First-principles data

Compound, Symmetry, Case, expt., Functional, Remark, Result
HfNb4N5, I4/m, -, -, PBEsol+DMFT, -, theoretical electronic band gap 0.00 eV
La6WO12, R-3, -, -, r²SCAN, -, axial strain εa (%) at a volume strain of 1% 0.33; Δc/c (%) per 1% ΔV/V 0.35
tetragonal gamma-LiAlO₂, -, -, volume 10.52 Å³/atom (diffraction), AM05, -, volume 10.6 Å3/atom
CaPtAu₂, "P4/mmm, no. 123", -, -, r²SCAN, without LO-TO splitting, maximum zone-center phonon frequency (no LO-TO splitting) 242 1/cm
Na₂CaPbF₈, "Pmmm, no. 47", -, -, HSE06, -, theoretical electronic band gap 3.11 eV
CaVGe₃, "P6₃/mmc, no. 194", -, -, r2SCAN+SOC, -, μ_orb of V (spins ∥ [210]) -0.010 μB; mL(V) with spins along the c direction -0.008 μB
α-Fe₂O₃, "R-3c, no. 167", "u: 5.0, double counting: following, bands: pbesol, kelvin: 600, wavelength: 633", "Fe2O3 (α, corundum type, R-3c): band gap 2.1 eV", PBEsol+DMFT at 600 K with U = 5 eV and no U on the anions, -, paramagnetic gap from the DMFT optics calculation 2.0 eV; DMFT reflectance at 633 nm 19 %; optical absorption coefficient α at λ = 633 nm (DMFT) 0.0 per μm; DMFT absorption onset (α = 5 μm⁻¹) in the insulating state 2.1 eV; solar absorptance αs of the 200 nm insulating film (DMFT) 31 %
LuIr₃Ga₂, "P6/mmm, no. 191", -, -, PBEsol, -, K0 201 GPa
Sc2RhCuGa4, Amm2, "(100) surface, ending in ScCu over Ga", -, r²SCAN, -, work function Φ 3.39 eV
(100) CaSc₂O₄ surface, "Fd-3m, no. 227", -, -, r2SCAN+rVV10, -, surface χ (semilocal DFT) 1.32 eV; surface ionization potential (semilocal DFT) 5.63 eV
CH₁₀Cl₃MnNO₂, "P2₁/c, no. 14", -, -, r2SCAN+U+rVV10, -, formation energy from the elements -0.89 eV per atom
GaBr₃, "P2₁/c, no. 14", -, GaBr3 (orthorhombic): density 3.69 g/cm³ (298 K); GaBr3 (phase not stated): cohesive energy 2.64 eV per atom (heats of formation), r2SCAN+rVV10, -, ΔE_hull 0.0 meV atom⁻¹; cohesion energy 2.78 eV per atom; density 4.07 g/cm³
(001) scheelite-type LiScF₄ surface, -, "terminated by 2 F, with LiSc beneath", -, r²SCAN, -, filled surface-state level above Ev 0.33 eV; mean in-plane tensile surface stress 1.0 N/m
Mg₃N₂, "R-3c, no. 167", -, -, r²SCAN, -, volume 12.0 Å3/atom
In2GaAlSe4, C2, +1.5% biaxial strain in the (001) plane, -, r²SCAN, -, volume 28.5 Å3/atom
Cs5In(P2Se6)2, P42/m, -, Cs5In(P2Se6)2 (tetragonal): density 4.196 g/cm³ (calculated from X-ray cell), r2SCAN+rVV10, -, ΔE_hull 0.0 meV atom⁻¹; cohesion energy 3.26 eV per atom; density 4.27 g/cm³
LaCoSb2, I4/mmm, -, -, r²SCAN, -, shortest Co–Sb bond length 2.56 angstrom; closest Sb–Sb contact distance 3.14 angstrom; shortest La–Co bond length 3.29 angstrom
CaSr3S4, P4/mmm, -, -, PET-OMat-S (machine-learned potential), -, formation energy from the elements -2.14 eV per atom
beta-Zn₂P₂O₇, -, "point defect N_O, direct coordinates 0 0 0.5, Wyckoff symbol 2c", -, r2SCAN with HSE06 band edges, -, no. of unpaired e⁻ (charge +1) 0.00; no. of unpaired e⁻ (charge 0) 1; no. of unpaired e⁻ (charge -1) 0.00
HfTi₂Ni₃PdAs₄, "Pm, no. 6", -, -, HSE06+SOC, -, "σ3/τ (undoped, 300 K) 9.6 ×10¹⁸ per Ω m s; σ3/τ (undoped, 600 K) 10 ×10¹⁸ per Ω m s; σ3/τ (undoped, 900 K) 11 ×10¹⁸ per Ω m s"
C₁₅H₁₇F₂NO₂, "P2₁, no. 4", -, -, r2SCAN+rVV10 shifted to the HSE06 gap, -, "direct absorption onset at α = 1 μm⁻¹ 3.77 eV; theoretical absorption threshold measured from the band-gap energy 0.01 eV; direct absorption onset at α = 10 μm⁻¹ 4.02 eV; optical absorption coefficient for vertical transitions at a wavelength of 589 nm 0.00 per μm; ideal solar cell efficiency η (thickness L = 0.5 μm, direct absorption) 0.3 %"
Pt₃Si (10-1)/lanthanum fluoride selenide (10-10) interface, -, -, -, r2SCAN+rVV10, -, smallest cross-interface atomic separation 2.26 angstrom; interfacial dipole energy 1.03 eV
rutile IrO₂, -, "neutral point defect V_Ir, in the iridium-rich limit", -, r²SCAN, -, defect formation energy without geometry optimisation 4.81 eV; change in total magnetic moment 0.0 μB
pyrite-type PtP₂, -, ISPIN = 1, -, r²SCAN, -, K0 192 GPa
Sc₃TlC, "Pm-3m, no. 221", -, -, HSE06+SOC, -, Seebeck coefficient α at 300 K without doping -43 μV K⁻¹; Seebeck coefficient α at 600 K without doping -10 μV K⁻¹; Seebeck coefficient α at 900 K without doping 10 μV K⁻¹
film of NbIr (110) on hafnium triselenide (001), -, -, -, r2SCAN+rVV10 with HSE06 band edges, this method failed a lab check: a barrier's change between two metals on one substrate, Schottky barrier height for electrons 0.00 eV; Schottky barrier height for holes 0.83 eV
AgSbSe₂, "R-3m, no. 166", -, -, r²SCAN, -, volume 23.8 Å3/atom
Hf₄Ru₃Cu, "Pmmm, no. 47", -, -, r²SCAN, -, ρλ figure of merit along the worst transport axis 19.0 ×10⁻¹⁶ Ω m²
(0001) Nd₂GeBr₂ surface, "P-3m1, no. 164", -, -, r2SCAN+rVV10, 4f levels left out, valence band maximum below the vacuum level 4.89 eV
Ga2AlBSb4, P3m1, -, -, PBEsol, without LO-TO splitting, maximum zone-center phonon frequency (no LO-TO splitting) 517 1/cm
Mn₂Pd₉Bi, "P4/mmm, no. 123", -, -, r²SCAN, -, magnetic moment at the Mn site 4.19 μB
Mg₈Hg₃BeSe₁₂, "P1, no. 1", -, -, HSEsol, -, formation energy from the elements -1.08 eV per atom